B-Ta2O5 (C2/c), (001) surface, 10.7 Å film | HSE06 | calculated smallest direct gap 4.443 eV [measured: bulk Ta2O5 (Amm2): band gap 4.0 eV (powder, diffuse reflectance)]
PbCuIrO5 (C2/c, No. 15) | r2SCAN | states at Fermi level with spin-orbit coupling 0.18 per eV per atom